Computed values

compound; space group; system; method; remark; result; expt.
TlHgAlF6; Imma; -; r²SCAN; -; "electrons per atom (filled shells, Tl 6s) 1.9; band centre from the valence band top (filled shells, Tl 6s) -1.29 eV; electrons per atom (filled shells, Tl 6p) 0.3; band centre from the valence band top (filled shells, Tl 6p) -2.75 eV; electrons per atom (filled shells, Hg 5d) 9.9; band centre from the valence band top (filled shells, Hg 5d) -3.92 eV"; -
Ba4TiN4; P-1; silicon replacing nitrogen, Wyckoff position 2i (0.08, 0.64, 0.14), chemical potentials set by the decomposition products; r2SCAN with HSE06 band edges; -; formation energy with Fermi level in mid gap 5.36 eV; -
rocksalt ZrN; -; -; PET-OMat-S (machine-learned potential); -; volume 12 Å³ per atom; volume = 11.99 Å³/atom (diffraction)
KMg2Cd2Sb3; R-3m; -; PET-OMat-S (machine-learned potential); -; formation energy -0.3 eV per atom; -
NiTiTe2; P-3m1; double counting: fixed, bands: pbesol, kelvin: 600; PBEsol+DMFT at 600 K with a fixed double counting, paramagnetic; -; "paramagnet's gap by DMFT 0.0 eV; mass enhancement by DMFT 1.40; electronic heat capacity coefficient γ by DMFT, per formula unit 5.6 mJ/(mol K²); paramagnet's largest lasting local moment along one axis by DMFT 0.20 μB; largest instantaneous local moment along one axis by DMFT 1.68 μB"; -
BaCu3Si; P4/nmm; -; r2SCAN+rVV10; -; density of states within about 0.2 eV of the Fermi level 0.523 states/eV per atom; -
CuMnTeO6; P42nm; -; r²SCAN; -; theoretical whole band gap of the insulating spin 1.56 eV; -
BaMgAg2In; I-4m2; -; r²SCAN; -; "width of hyperbolic range 0.00 eV; mean interband ε2 from 800 to 2500 nm 39"; -
Y2Cu3Si; Fmmm; -; r²SCAN; -; density of states within about 0.4 eV of the Fermi level 0.560 states/eV per atom; -
Na(O2)2; P4/mbm; -; r²SCAN; -; magnetic moment 0.0 μB per atom; -
AgCuIn2S4; I-42m; sulfur vacancy, growth conditions giving the lowest defect formation energy; r2SCAN with HSE06 band edges; further charges may be stable; "formation energy with Fermi level at valence band top (charge +2) 1.17 eV; formation energy with Fermi level at valence band top (charge 0) 1.39 eV; formation energy with Fermi level at valence band top (charge -1) 2.83 eV"; -
C2H6K3O8P; P-1; -; r2SCAN+rVV10; -; volume 12 Å³ per atom; volume = 12.35 Å³/atom (296 K, diffraction)